First-principles data

Formula  Space group  Theory  Computed band gap [eV]  experiment
FeSb2  I4/mcm  HISS  0.0  FeSb2 (Pnnm): band gap = 0.03 eV (single crystal, thermally activated resistivity)